First-principles data

monoclinic KLiNd$_{2}$Mo$_{4}$O$_{16}$ in No. 15 | r²SCAN shifted to the HSE06 gap | refractive index extrapolated to infinite wavelength: 2.04 | high-frequency relative permittivity: 4.16 | index of refraction at 589 nm: 2.09 | optical anisotropy Δn in the long-wavelength limit: 0.037 | birefringence value (Δn) at λ = 589 nm: 0.040 | V-number: 28
Ca3La4 in I4/mmm, (101) surface, 11.1 Å film | HSE06 | WF: 2.82 eV
Hf4SbAsP2 in P-6m2, (11-20) surface, 9.3 Å film | HSE06 | WF: 3.98 eV
monoclinic C$_{4}$H$_{4}$BrN$_{2}$NaO$_{3}$ in No. 15 | r²SCAN+rVV10 (remark: without LO-TO splitting) | top zone-centre optical mode: 3251 cm^-1
orthorhombic BaNb$_{2}$O$_{6}$ in No. 51 | TPSSh | theoretical direct gap E$_{g}$,dir: 3.397 eV [experiment: BaNb2O6 (C2221): band gap = 3.77 eV (powder, diffuse reflectance)]
tetragonal Sr$_{2}$PbSnO in No. 123 | MACE-MPA-0 (machine-learned potential) (remark: doubtful: the cell and its end members may not have kept one structure) | mixing energy relative to Sr$_{3}$SnO and Pb$_{3}$SnO in the Pm$\bar{3}$m structure: -71.33 meV/atom
monoclinic Na$_{3}$Ce$_{2}$PuS$_{6}$ in No. 12 | r²SCAN | energy above the convex hull: 0.0 meV/atom | cohesive energy (E$_{coh}$): 4.72 eV atom⁻¹ | density: 4.43 g/cc | formation energy with SOC: -2.034 eV atom⁻¹
orthorhombic Ti$_{5}$In$_{3}$ in No. 65, neutral vacant In site (next to 4 In and 8 Ti), 32-atom cell | PBEsol | electronic density of states near the Fermi level (within about 0.4 eV): 1.250 states/eV per atom